First-principles data

compound, space group, case, experiment, functional, remark, result
Ga3P4, "P6_3/mmc, No. 194", -, -, r2SCAN+rVV10, -, mass density 4.01 g/cm^3; energy relative to competing phases 329 meV atom⁻¹; cohesion energy 3.44 eV atom⁻¹; electronic density of states at the Fermi level N(EF) 0.22 per eV per atom
Co2FeS4, "Fd-3m, No. 227", -, -, r2SCAN, -, principal component of the electric field gradient at the sulfur site 0.24 ×10²¹ V/m²; ηQ(S) 0.92; absolute value of the nuclear quadrupole coupling constant of sulfur 0.404 MHz; highest zero-field quadrupole resonance frequency of the S nuclei 0.229 MHz
MgIn3Sn2, Cmmm, -, -, r2SCAN, -, density of states at the Fermi level with spin-orbit coupling 0.43 per eV per atom
"a-Si0.693C0.307:H (25 at.% H, mass density 2.187 g cm⁻³)", -, -, -, r2SCAN+rVV10, a learned potential made the glass, isochoric specific heat capacity from harmonic phonons at 100 K 0.247 J/g·K; isochoric specific heat capacity from harmonic phonons at 150 K 0.427 J/g·K; isochoric specific heat capacity from harmonic phonons at 200 K 0.587 J/g·K; isochoric specific heat capacity from harmonic phonons at 250 K 0.720 J/g·K; isochoric specific heat capacity from harmonic phonons at 300 K 0.827 J/g·K; isochoric specific heat capacity from harmonic phonons at 400 K 0.980 J/g·K
CoGaV2, "P4/mmm, No. 123", -, -, r2SCAN, -, V 3d projected DOS at the Fermi level (states/eV per V atom) 1.19; Co 3d projected DOS at the Fermi level (states/eV per Co atom) 0.42; Ga 4s projected DOS at the Fermi level (states/eV per Ga atom) 0.011; Ga 4p projected DOS at the Fermi level (states/eV per Ga atom) 0.21
F4GaH4N, "I4/mcm, No. 140", -, -, r2SCAN+rVV10, -, effective mass of conduction electrons within the a–b plane 0.52 m0; electron mass parallel to the c-axis 0.53 m0
Cl2Cr, "I4_1/a, No. 88", -, -, a test of r2SCAN+rVV10's magnetic order (no splitting calculated), -, HSE06-calculated average altermagnetic (AM) splitting of opposite-spin bands 0.000 eV
CdZn4Se5, R3m, "N on Se's site, site 3a at 0 0 0.64, in the growth that favours it most", -, r2SCAN with HSE06 band edges, further charges may be stable, "E_f(q = +1, EF = E_VBM) 3.06 eV; E_f(q = 0, EF = E_VBM) 2.48 eV; E_f(q = -1, EF = E_VBM) 2.97 eV"
GaKO12P4, "C2/m, No. 12", -, -, r2SCAN, -, high-frequency dielectric constant 2.30; ε0 − ε∞ 3.00; refractive index n 1.52; birefringence δ 0.015; normal-incidence reflectance below the band gap 0.042; electronic contribution to the polarizability 18.8 Å³ per formula unit
HfO4Zn2, "Pbam, No. 55", -, -, HSE06+BSE, -, refractive index at 589 nm including excitonic effects 2.079
Ba3Pd2Bi4, C2/m, -, -, r2SCAN+rVV10, -, CIE L* 73; a* 1; yellowness (b*) 0.00; C* 1
CsF2NbO5W, "P1, No. 1", -, -, r2SCAN+rVV10, -, magnetic moment 0.00 Bohr magnetons per atom
Ca3Ga4, "Immm, No. 71", -, -, r2SCAN, -, bulk modulus 39 GPa
Lu6O12W, "R-3, No. 148", "fluorine incorporated on the oxygen sublattice (F(O)), 18f site at (0.03, 0.22, 0.4)", -, r2SCAN with HSE06 band edges, -, ZPL position for hole capture by a center of charge 0 3.51 eV; Franck-Condon shift dFC for capture of a hole by a center of charge 0 0.90 eV; average phonon energy for hole capture in charge state 0 75 meV; lower limit on the Huang–Rhys factor for hole capture by a center of charge 0 11.9; classical energy barrier for hole capture by multiphonon emission at charge 0 1.91 eV; emission peak energy for radiative hole capture in charge state 0 2.62 eV
AsO4Sc, "Cmcm, No. 63", -, -, r2SCAN, -, phonon cutoff frequency 977 cm⁻¹; frequency of the highest longitudinal optical (LO) mode at the Γ point 977 cm⁻¹; mean phonon frequency 411 cm⁻¹; Debye temperature from the mean phonon frequency 789 K; maximum phonon gap 157 cm⁻¹; zero-point vibrational energy (ZPVE) 76.5 meV atom⁻¹
NaS3Ta, "C2/c, No. 15", -, -, r2SCAN, -, electron band mass 2.30 m0
AgCl6Cs2Fe, "Fm-3m, No. 225", -, "band gap = 1.6 eV (cubic double perovskite, UV-Vis diffuse reflectance)", HSE06, -, theoretical energy gap 2.17 eV
TaPtSi, Pnma, -, -, r2SCAN, -, "abs. cross section per particle volume (small sphere in water, 400–700 nm) 12 μm²/μm³; abs. cross section per particle volume (small sphere in water, 700–1350 nm) 4.6 μm²/μm³"
C14H12CoN4O2, "C2/c, No. 15", -, -, r2SCAN+rVV10, -, shear modulus μ 3.9 GPa; Young's modulus 10.8 GPa; Poisson's ratio 0.38; mass density 1.62 g/cm^3; bulk modulus 12.6 GPa; universal anisotropy index A^U 4.0
Au3CuGa4Sr2, "P-4m2, No. 115", -, -, r2SCAN, -, minimum gold–gallium bond distance d_min 2.55 Å; minimum copper–gallium bond distance d_min 2.55 Å; minimum strontium–gold bond distance d_min 3.39 Å
F4Xe, "I4/m, No. 87", P = 2 GPa, -, rVV10, -, softest optical mode frequency at q = 0 (negative if unstable) 166.8 cm⁻¹
CdCl8Li3Tl3, "R-3m, No. 166", -, -, r2SCAN+rVV10, -, energy above hull (E_hull) 52 meV atom⁻¹; cohesion energy 3.17 eV atom⁻¹; mass density 4.68 g/cm^3; formation energy with SOC -1.546 eV atom⁻¹
MnNaP, "P4/nmm, No. 129", -, -, r2SCAN, -, Néel transition temperature 377 K; mean-field transition temperature TMF 1330 K; Weiss constant θ -3060 K; magnon bandwidth 163 meV; magnon velocity (minimum) 12 km s⁻¹
B2BaIrRu, "I-4m2, No. 119", -, -, r2SCAN, -, real part of the relative permittivity at 633 nm 8.2; imaginary permittivity ε″ at 633 nm 8.7
LaRh2Si2, "I4/mmm, No. 139", -, -, r2SCAN, -, root-mean-square displacement of lanthanum along the c axis at 298 K 0.072 Å; La RMS displacement ⊥ c at 298 K 0.071 Å; root-mean-square displacement of rhodium along the c axis at 298 K 0.071 Å; Rh RMS displacement ⊥ c at 298 K 0.058 Å; root-mean-square displacement of silicon along the c axis at 298 K 0.085 Å; Si RMS displacement ⊥ c at 298 K 0.067 Å
B2O6UYb, "R-3, No. 148", -, -, r2SCAN+U, -, minimum boron–oxygen bond distance d_min 1.38 Å; minimum ytterbium–oxygen bond distance d_min 2.31 Å; minimum uranium–oxygen bond distance d_min 2.36 Å
FeTi3, "Pm-3n, No. 223", -, -, MACE-MPA-0 (machine-learned potential), -, volume per atom 15.0 Å^3/atom
Br4CaRa, "C2/m, No. 12", -, -, r2SCAN+D4, -, highest phonon frequency at q = 0 for the cell used in the calculation 174.0 cm⁻¹
Cu3Si, Pmm2, -, -, r2SCAN, -, ρλ along the worst axis 9.85 ×10⁻¹⁶ Ω m²
NbHPo2, R3m, -, -, r2SCAN+rVV10, -, volume per atom 22.0 Å^3/atom
CdO6TeZn2, "R3, No. 146", -, -, PBEsol, -, volume per atom 11.6 Å^3/atom
NH4CH2NS2, "Pca2_1, No. 29", -, -, HSE06, -, theoretical energy gap 3.71 eV